DFT results

At the hybrid DFT (HSE06) level, PtZn₂Li₃O₆ (C2/m) shows a theoretical spin-resolved band gap (one channel) of 4.13 eV. At the DFT (r2SCAN) level, Ce₅P₄S (Immm) shows a number of electrons in occupied 5d states per Ce atom of 2.0, a number of electrons in occupied 4f states per Ce atom of 1.2, a Ce 4f-band center vs. EF (occupied states) of -0.41 eV, a number of electrons in occupied 3p states per P atom of 3.8, a P 3p-band center vs. EF (occupied states) of -2.42 eV and a number of electrons in occupied 3p states per S atom of 4.6. At the HSE06+SOC level, AsTeSe (C2/m) shows a thermopower S at 600 K (undoped, direction of third-highest electrical conductivity) of -104 μV/K and a thermopower S at 900 K (undoped, direction of third-highest electrical conductivity) of -187 μV/K. At the DFT (r2SCAN) level, CuRu₃Ti₄ (Pmmm) shows a lattice parameter along the a axis of 3.069 Å, a unit-cell parameter b of 4.323 Å, a lattice constant c of 8.667 Å, a ρ_calc of 8.062 g/cm³ and an avg. NN distance rNN of 2.649 Å. According to DFT (r2SCAN), ZnYPO (P4/nmm) has an Y–O nearest-neighbor distance of 2.23 Å and a Zn–P nearest-neighbor distance of 2.46 Å. At the DD-RSH-CAM level, Mo₂InTlO₈ (P3̄m1) shows a theoretical direct gap Eg,dir of 7.511 eV. At the DFT (r2SCAN) level, Al₄Ag₈Ba (I4/mmm) shows a second-order elastic constant C11 of 135 GPa, a second-order elastic constant C12 of 56.5 GPa, a second-order elastic constant C13 of 51.2 GPa, a second-order elastic constant C33 of 146 GPa, a second-order elastic constant C44 of 11.3 GPa and a second-order elastic constant C66 of 25.1 GPa. At the r²SCAN with HSE06 band edges level, Rh3Hf on amorphous ZrO2 (remark: a learned potential made the glass; doubtful) shows a Schottky barrier height for holes of 3.504 eV. According to DFT-LDA, Y₃PSb₂ (I4/mmm) has a N(E) within ~0.4 eV of EF of 0.160 states/eV per atom. According to DFT (r2SCAN), Pd2AuZn (Fm-3m) has a real permittivity ε′ at 633 nm of -6.4 and an ε″(633 nm) of 17. At the DFT (r2SCAN) level, NbScSi₂O₈ (I4̄m2) shows a static relative permittivity of 14. At the DFT (r2SCAN) level, CdZnS2 (Pna21) (at 300 K) shows a median heat-carrier MFP of 220 nm, a median phonon group velocity (heat-carrying modes) of 2.1 km/s and a median lifetime of the phonons responsible for heat conduction of 88 ps. According to WC, SnSc₂MgN₄ (Pmm2) has a formation energy from the elements of -1.3 eV/atom. At the hybrid DFT (HSE06) level, SrHgGeSe4 (Ama2) shows a theoretical electronic band gap of 2.1 eV. Experimentally, it has a band gap of 2.42 eV (powder). According to DFT (r2SCAN), Ru₂BaSi₂ (Fddd) has a reflectance dip wavelength of 630 nm and a reflectance at the local minimum of the reflection spectrum of 41 %. According to DFT (r2SCAN), MoK₂O₃S (C2/m) has a size of the S NMR quadrupolar coupling CQ of 7.97 MHz and a max. NQR freq. (S) of 4.00 MHz. At the DFT-LDA level, TaLi₂O₃ (C2/m) shows a formation energy from the elements of -2.8 eV/atom. At the DFT (r2SCAN) level, La2(CN2)NCl (Cmmm) shows a specific heat cv at 298 K of 0.367 J/g·K. At the DFT (r2SCAN) level, Cr₃Se₂S₂ (C2/m) (remark: metallic, and in good metals electrons carry most of the heat) shows a ratio of bulk to shear moduli (K/G) of 1.98, a longitudinal sound velocity of 5.12 km/s, a transverse sound velocity of 2.81 km/s, an average sound velocity of 3.14 km/s, a Debye temperature of 351 K and a minimum lattice thermal conductivity of 0.84 W/m·K. At the DFT (r2SCAN) level, SnK₂O₃ (Pnma) shows a static relative permittivity of 8. At the hybrid DFT (HSE06) level, In₂NaI₃ (Immm) shows a theoretical electronic band gap of 2.0 eV. At the DFT (r2SCAN) level, Rb2Li4Gd4S9 (C2/m) shows an occupied S 3p band centre relative to the VBM of -1.45 eV. According to DFT (r2SCAN), Ba₃As₂Si₂ (Immm) has an average volume per atom of 30 Å^3/atom. According to PET-OMat-S (machine-learned potential), AgCsS₃ (C2/c) has an average volume per atom of 31 Å^3/atom. According to DFT (r2SCAN), AuPd₉Sb₂ (P4/mmm) has an interband ε2 at 0.5 eV of 73, an interband ε2 at 0.75 eV of 56, an interband ε2 at 1 eV of 65, an interband ε2 at 1.25 eV of 62, an interband ε2 at 1.5 eV of 41 and an interband ε2 at 2 eV of 26. At the PBEsol+SOC level, ordered W₀.₅Mo₀.₅ (Cmmm) shows a temperature coefficient of resistivity at room temperature of 0.38 % per K, a specific electrical resistance at 77 K of 0.65 μΩ cm, a 8 nm wire resistivity at room temperature along the best of three axes of 15 μΩ cm, a current-weighted average electron MFP ⟨ℓ⟩ at room temperature of 15 nm, a Drude lifetime τD at room temperature of 14 fs and an electronic thermal conductivity from the Wiedemann–Franz law at room temperature of 130 W/m·K. At the DFT (r2SCAN) level, Li₄GeTcO₆ (C2) shows a Ge–O nearest-neighbor distance of 1.91 Å, a Tc–O nearest-neighbor distance of 2.01 Å and a Li–O nearest-neighbor distance of 2.04 Å. According to r²SCAN+rVV10, SnAuAsTe₃ (P2₁/m) has an E_above_hull of 97 meV/atom, a crystal binding energy relative to isolated atoms of 3.01 eV/atom, a ρ_calc of 7.68 g/cm³ and a heat of formation with spin-orbit effects included of -0.026 eV/atom. At the DFT (r2SCAN) level, a PdSn₃/ZnSe (001) Schottky junction shows a specific interface energy γi of 0.52 J/m². According to DFT-LDA, RuO₂ (P4₂/mnm) has a N(E) within ~0.2 eV of EF of 0.614 states/eV per atom. At the r²SCAN+rVV10 level, ZnCN₂ (I4̄m2) shows a formation energy from the elements of -0.2 eV/atom. According to HSE06+D3, CTe₂ (P4₂/mnm) has an average volume per atom of 40 Å^3/atom.